Task: estimate the r²SCAN result for RhSb3 (Im-3).
Answer: energy above hull 0.0 meV/atom, cohesive energy 3.71 eV/atom, states at Fermi level 0.003 per eV per atom, unenhanced Sommerfeld coefficient 0.024 mJ/(mol K²), density 7.71 g/cm³ and formation energy with spin-orbit coupling -0.438 eV/atom
Measurements on RhSb3 (Im-3) find a density of 7.96 g/cm³ (CoAs3 type, bracketed value, consistent with X-ray cell) and a formation enthalpy of -135.2 kJ/mol (powder, high-temperature direct synthesis calorimetry).

Task: estimate the r²SCAN+rVV10 result for Ge–Si–Te glass (20 at.% Ge, 22 at.% Si and 58 at.% Te) (remark: a learned potential made the glass).
Answer: vibrational entropy at 300 K 5.03 k_B per atom and zero-point energy 28.2 meV/atom

Q: What does harmonic phonons in HSE06 (as a correction to r²SCAN's) give for cubic magnesium germanide (Mg2Ge)?
A: The vibrational entropy at 298 K by HSE06 is 87.9 J/(mol K), the harmonic heat capacity at 298 K by HSE06 is 69.0 J/(mol K), the ratio of the lowest phonon gap's upper edge to its lower (1 if there is no gap) by HSE06 is 1, the highest phonon at Γ without the LO shift by HSE06 is 259 cm⁻¹, the most imaginary phonon (negative, or 0 if there is none) by HSE06 is 0 cm⁻¹ and the lowest optical phonon at Γ (negative if imaginary) by HSE06 is 218 cm⁻¹.
Measurements on it find a standard entropy of 20.67 cal/(mol K) (298 K) and a heat capacity of 16.62 cal/(mol K) (298 K).

Task: estimate the PBEsol+DMFT result for the (100) surface of NbMo4 intermetallic (No. 87) (3.5 Å film).
Answer: electronic heat capacity coefficient γ 17.385 mJ/(mol K²)

Q: What does r²SCAN give for the hafnium tantalum zinc carbide Hf4Ta2Zn3C3 (No. 15)?
A: The energy above hull is 67 meV/atom, the cohesive energy is 6.32 eV/atom, the states at Fermi level is 0.34 per eV per atom, the unenhanced Sommerfeld coefficient is 9.6 mJ/(mol K²), the density is 11.7 g/cm³ and the formation energy with spin-orbit coupling is -0.607 eV/atom.

Q: What does r²SCAN give for Y3PtGa3Sn2 (P-62m)?
A: The energy above hull is 87 meV/atom, the cohesive energy is 4.48 eV/atom, the states at Fermi level is 0.42 per eV per atom, the unenhanced Sommerfeld coefficient is 8.91 mJ/(mol K²), the density is 7.56 g/cm³ and the formation energy with spin-orbit coupling is -0.797 eV/atom.

Q: What does PBEsol, quasi-harmonic to first order, at constant pressure, with the electrons' part, if any give for Co4Zn9 intermetallic (No. 217)?
A: The heat capacity at constant pressure at 300 K by PBEsol is 318 J/(mol K).

Q: What does r²SCAN give for glassy Co–Fe–P (75 at.% Co, 12 at.% Fe and 13 at.% P) (remark: a learned potential made the glass; some cells are partly ordered)?
A: The vibrational entropy at 300 K is 3.45 k_B per atom and the zero-point energy is 38.7 meV/atom.

Q: What does r²SCAN give for dimanganese arsenide (Mn2As) (No. 62)?
A: The energy above hull is 30 meV/atom, the cohesive energy is 3.44 eV/atom, the states at Fermi level is 0.31 per eV per atom, the unenhanced Sommerfeld coefficient is 2.16 mJ/(mol K²) and the density is 6.67 g/cm³.

Q: What does r²SCAN, quasi-harmonic to first order, at constant pressure, with the electrons' part, if any give for CrF3 (R-3c)?
A: The heat capacity at constant pressure at 300 K by r2SCAN is 80.0 J/(mol K).
In the lab, it shows a heat capacity of 78.7 J/(mol K) (298 K).

Q: What does r²SCAN give for wurtz-stannite AgCd2GaS4?
A: The volume at 300 K is 23.66 Å³/atom, the density at 300 K is 4.66 g/cm³, the static bulk modulus is 63 GPa, the bulk modulus at 0 K is 62 GPa, the bulk modulus at 300 K is 61 GPa and the heat capacity at constant pressure at 300 K is 184.8 J/(mol K).
Experimentally, it has a volume of 23.30 Å³/atom (293 K, diffraction) and a density of 4.726 g/cm³ (orthorhombic, X-ray density).

Task: estimate the r²SCAN result for HfFe6Sn6 intermetallic (No. 191).
Answer: energy above hull 65 meV/atom, cohesive energy 4.14 eV/atom, states at Fermi level 0.25 per eV per atom, unenhanced Sommerfeld coefficient 7.5 mJ/(mol K²), density 9.19 g/cm³ and formation energy with spin-orbit coupling 0.005 eV/atom

Task: estimate the r²SCAN result for GdPb3 intermetallic (No. 221).
Answer: energy above hull 3 meV/atom, cohesive energy 3.50 eV/atom, states at Fermi level 0.70 per eV per atom, unenhanced Sommerfeld coefficient 6.56 mJ/(mol K²), density 11.23 g/cm³ and formation energy with spin-orbit coupling -0.414 eV/atom
As measured, GdPb3 (Pm-3m) has a formation enthalpy of -180 kJ/mol (a preliminary result, at room temperature, by direct calorimetry).

Q: What does r²SCAN give for Ta2Ni5 intermetallic (No. 72)?
A: The energy above hull is 85 meV/atom, the cohesive energy is 5.85 eV/atom, the states at Fermi level is 0.95 per eV per atom, the unenhanced Sommerfeld coefficient is 15.61 mJ/(mol K²), the density is 12.49 g/cm³ and the formation energy with spin-orbit coupling is -0.254 eV/atom.

Task: estimate the PBEsol+DMFT result for HfTi3C3Si (No. 160) (+0.5% uniaxial strain along [0001]).
Answer: electronic heat capacity coefficient γ 6.296 mJ/(mol K²)

Task: estimate the PBEsol+DMFT result for CaRu2P2 (Fmmm).
Answer: electronic heat capacity coefficient γ 3.355 mJ/(mol K²)